Simulation summary

Task: estimate the PBEsol result for ZnCsSbBr6 (space group P312, trigonal).
Answer: cell volume per atom 37.9 Å^3/atom

Q: What does r2SCAN give for Pt2Ge3 (space group R-3c)?
A: The cell volume per atom is 18.8 Å^3/atom.

Q: What does r2SCAN give for Be4H7F (space group Pmn21)?
A: The cell volume per atom is 8.8 Å^3/atom.

Q: What does r2SCAN give for CuNaS (space group Cmcm, orthorhombic)?
A: The cell volume per atom is 17.6 Å^3/atom.

Q: What does r2SCAN give for Al7Pd5Y (space group Imm2, orthorhombic)?
A: The cell volume per atom is 16.1 Å^3/atom.

Task: estimate the PBEsol result for Zn3CdSe2Te2 (space group Pm, monoclinic).
Answer: cell volume per atom 26.5 Å^3/atom

Q: What does r2SCAN give for AlBe3CuO5 (space group P3m1, trigonal)?
A: The cell volume per atom is 8.0 Å^3/atom.

Q: What does rigid-ion Morse (force field) give for B8 baria?
A: The cell volume per atom is 20.9 Å^3/atom.

Q: What does HSE06 give for NiMg2O3 (space group P4/mmm, tetragonal)?
A: The cell volume per atom is 9.2 Å^3/atom.

Task: estimate the r2SCAN result for MgZrTc4 (space group P63mc).
Answer: cell volume per atom 16.5 Å^3/atom

Task: estimate the r2SCAN result for Ta4BaO11 (space group P6322, hexagonal).
Answer: cell volume per atom 13.5 Å^3/atom

Q: What does r2SCAN give for Ru3NiAs4 (space group Pm, monoclinic)?
A: The cell volume per atom is 15.0 Å^3/atom.

Task: estimate the HSE06 result for GePb4C (space group Cm, monoclinic).
Answer: cell volume per atom 29.9 Å^3/atom

Task: estimate the r2SCAN result for iron digermanide (space group C2/m, monoclinic).
Answer: cell volume per atom 14.7 Å^3/atom

Q: What does HSE06 give for TiNb (space group Fd-3m)?
A: The cell volume per atom is 17.5 Å^3/atom.

Task: estimate the r²SCAN+U result for a random alloy of TiInO3 (space group P-1).
Answer: cell volume per atom 11.8 Å^3/atom

Q: What does LDA give for Sn7C3 (space group Imm2)?
A: The cell volume per atom is 21.3 Å^3/atom.

Q: What does PET-MAD-S 1.6 (machine-learned potential) give for Al2Cu2PtIrZr2 (space group P-4m2, tetragonal)?
A: The cell volume per atom is 15.7 Å^3/atom.

Q: What does r²SCAN+rVV10 give for K3TlCl4 (space group I4/mmm)?
A: The cell volume per atom is 30.8 Å^3/atom.

In experiments on Rb4GeP4Se12 (Pca21), the volume is 30.18 Å³/atom (293 K, diffraction).
Q: What does r²SCAN+D3 give for Rb4GeP4Se12 (space group Pca21, orthorhombic)?
A: The cell volume per atom is 29.9 Å^3/atom.

Task: estimate the r2SCAN result for AuRb2F6 (space group C2/m, monoclinic).
Answer: cell volume per atom 16.7 Å^3/atom

Q: What does PBEsol give for Co2Cu2Fe3 (space group C2/m, monoclinic)?
A: The cell volume per atom is 11.0 Å^3/atom.

Q: What does LDA give for K2CaCl4 (space group C2/m) (-1% biaxial strain in the (010) plane)?
A: The cell volume per atom is 25.4 Å^3/atom.

Q: What does r2SCAN give for CuAg7 (space group C2/m, monoclinic)?
A: The cell volume per atom is 16.6 Å^3/atom.